compound & symmetry & theory & incompressibility [GPa] & experiment \\
\hline
La4MgSi4 & No. 62 & r2SCAN & 62 & - \\
TiIrBe2 & Fm-3m & r2SCAN & 202 & - \\
ordered PbZr0.5Ti0.5O3 & No. 99 & r2SCAN+rVV10 & 123 & PbZr0.5Ti0.5O3 (alloy): bulk modulus 76 GPa (ceramic, sample possibly porous) \\
Zn3STe2 & Imm2 & PBEsol & 57 & - \\
Pb6S2Se3Te & No. 12 & PET-OMat-S (machine-learned potential) & 39 & - \\
TaPt & P4/mmm & r2SCAN & 267 & - \\
Sc4BiSbSe2 & No. 10 & r2SCAN & 75 & - \\
TiRhPtAl & No. 119 & r2SCAN & 215 & - \\
Cs2MgSi & No. 63 & PBEsol & 13 & - \\
rubidium perrhenate (RbReO4) & No. 88 & r2SCAN & 22 & bulk modulus 19.5 GPa (synchrotron powder XRD in a diamond-anvil cell) \\
Cu3Au5 & P4/mmm & r2SCAN & 155 & - \\
Al2TiCl8 & No. 14 & r2SCAN+U+rVV10 & 12 & - \\
HgUO4 & No. 65 & r2SCAN+rVV10 & 86 & - \\
CaAu7Zn5 & No. 44 & r2SCAN & 112 & - \\
ordered Mg0.8Cd0.2S & No. 119 & r2SCAN & 61 & - \\
La2Cu4AlGe3 & No. 115 & r2SCAN & 100 & - \\
NiPt4Cu & No. 123 & r2SCAN & 241 & - \\
Y3PdAl3Ge2 & No. 189 & r2SCAN & 94 & - \\
barium orthotellurate (Ba3TeO6) & No. 148 & r2SCAN & 83 & - \\
BaAl2O4 & P6322 & r2SCAN & 94 & - \\
NaFe4As12 & Im-3 & r2SCAN & 105 & - \\
(O2)BiF6 & P-1 & r2SCAN+rVV10 & 20 & - \\
Zr2Te3 & No. 12 & r2SCAN+rVV10 & 56 & - \\
C15 ZrCo2 & Fd-3m & PBEsol & 207 & bulk modulus 153 GPa \\